r2SCAN+rVV10 run on NiS(10-11)/SrCO3(100) junction finished: closest atomic contact across the interface = 2.01 Å
DFT (PBEsol) run on Cu2NiSc3 (No. 123) finished: heat of formation = -0.3 eV per atom
r2SCAN+U run on FeInIrO6 (P-31c) finished: O-site Vzz = 7.39 ×10²¹ V/m², oxygen electric field gradient (EFG) asymmetry parameter = 0.89, O quadrupolar coupling magnitude = 4.58 MHz, highest-frequency O NQR line = 1.23 MHz
EAM (force field) run on Co3Mo (No. 221) finished: wavenumber of the lowest-lying optical phonon at the Brillouin zone centre (negative if imaginary) = 173.9 1/cm
DSH run on ordered Hf0.5Zr0.5S2 (No. 15) finished: computed largest eigenvalue gap in the neighborhood of the Fermi level = 1.967 eV, computed electronic gap between occupied and empty levels = 1.967 eV
r2SCAN meta-GGA run on bismuth niobate (No. 36) (remark: has imaginary modes; without LO-TO splitting) finished: highest optical phonon frequency at Γ = 877 1/cm; vs experiment: BiNbO4 (Pnna): highest zone-centre phonon = 894 cm⁻¹ (powder, Raman scattering at room temperature)
r2SCAN meta-GGA run on Zn3PtY4 (No. 123) finished: colour parameter L* = 74, a* = 2, b* value = 4, CIE 1976 a,b chroma = 4
r2SCAN meta-GGA run on NpAcSrN4 (No. 107) finished: occupation n_6d per Ac atom = 1.3, occupied Ac 6d band centre relative to the VBM = -2.57 eV, occupation n_5f per Ac atom = 0.4, occupied Ac 5f band centre relative to the VBM = -2.10 eV, occupation n_6d per Np atom = 2.0, occupied Np 6d band centre relative to the VBM = -3.41 eV
r2SCAN meta-GGA run on CsK3Sb2O5 (Cm) finished: distance to the convex hull = 22 meV atom⁻¹, cohesive energy = 3.70 eV per atom, crystal density = 3.81 g/cm3, ΔEf with SOC = -1.646 eV per atom
r2SCAN meta-GGA run on Co8Si (I4/mmm) finished: Si-site Vzz = 0.01 ×10²¹ V/m²
r2SCAN+SOC run on NbLaSr2O6 (No. 14), hole transport (remark: The holes are so heavy that they may hop rather than move in bands, which the calculation assumes) finished: Seebeck coefficient (1e+18 cm⁻³ doping, 600 K) = 825 uV/K, Seebeck coefficient (1e+19 cm⁻³ doping, 600 K) = 627 uV/K, Seebeck coefficient (1e+20 cm⁻³ doping, 600 K) = 428 uV/K, Seebeck coefficient (1e+21 cm⁻³ doping, 600 K) = 228 uV/K
DFT (PBEsol) run on Hg6MgSe6Te (No. 160) finished: wavenumber of the lowest-lying optical phonon at the Brillouin zone centre (negative if imaginary) = 13.40 1/cm, average κL at room temperature = 1.088 W/m·K, κph(300 K) perpendicular to the c axis = 1.146 W/m·K, lattice thermal conductivity parallel to c (300 K) = 0.973 W/m·K, average lattice thermal conductivity of the isotopically pure crystal at room temperature = 1.093 W/m·K
r2SCAN+D3(BJ) run on tetragonal bismuth oxybromide finished: cell volume per atom = 21 Å^3/atom; vs experiment: volume = 20.64 Å³/atom (diffraction)
r2SCAN meta-GGA run on Rh2La2Ge (No. 15) finished: colour parameter L* = 76, a* = 2, b* value = 0.00, CIE 1976 a,b chroma = 2
r2SCAN+rVV10 run on In6Se7 (No. 11) finished: average phonon wavenumber = 117 1/cm, Debye temperature from the first moment of the phonon density of states = 224 K, maximum phonon gap width Δω_max = 0 1/cm, zero-point energy correction = 21.7 meV atom⁻¹, constant-volume specific heat (Cv, 298 K) = 0.253 kJ/(kg K)
r2SCAN+rVV10 with HSE06 band edges run on ordered CdSe0.2S0.8 (No. 160), selenium-on-cadmium antisite (Se_Cd), on the 3a site, fractional coordinates 0, 0, 0.8 (remark: further charges may be stable) finished: photoluminescence linewidth at room temperature for recombination of a conduction-band electron with the defect in charge state +1 = 0.43 eV
DFT (PBEsol) run on KWOsO6 (P312) finished: cell volume per atom = 15 Å^3/atom
r2SCAN+U run on V2MgO4 (No. 1) finished: depth of the other spin channel's band edge below the valence band maximum = 0.08 eV, E_CBM(opposite spin) − E_CBM = 0.08 eV
HSE06 hybrid DFT run on Ag2HgSnTeS3 (Cm) finished: computed minimum direct energy gap = 0.66 eV
r2SCAN+rVV10 run on cubic perovskite strontium ferrate(IV) (No. 221), under biaxial strain of +2% in the (111) plane finished: computed bandgap energy = 0.0 eV; vs experiment: SrFeO3 (Pm-3m): band gap = 0.0 eV (film, ellipsometry)
HSE06 hybrid DFT run on AlMnSi (No. 107) finished: second-order elastic constant C33 = 312.1 GPa, second-order elastic constant C44 = 218.3 GPa, polycrystalline Poisson's ratio ν (Hill average) = 0.177, longitudinal wave speed cL in a polycrystal = 8.860 km s⁻¹, shear sound speed (polycrystalline) = 5.551 km s⁻¹, Debye characteristic temperature from elastic data = 800.9 K
DFT (PBEsol) run on ordered HgSe0.125Te0.875 (No. 115) (remark: without LO-TO splitting) finished: highest optical phonon frequency at Γ = 153 1/cm
r2SCAN meta-GGA run on fluorite-type calcium fluoride, Na_i diffusion, charge state +1 (remark: this method missed its lab check) finished: migration energy Em for 3D transport = 2.54 eV
r2SCAN meta-GGA run on CoK2H5 (No. 123) finished: distance to the convex hull = 52 meV atom⁻¹, cohesive energy = 2.48 eV per atom, crystal density = 2.10 g/cm3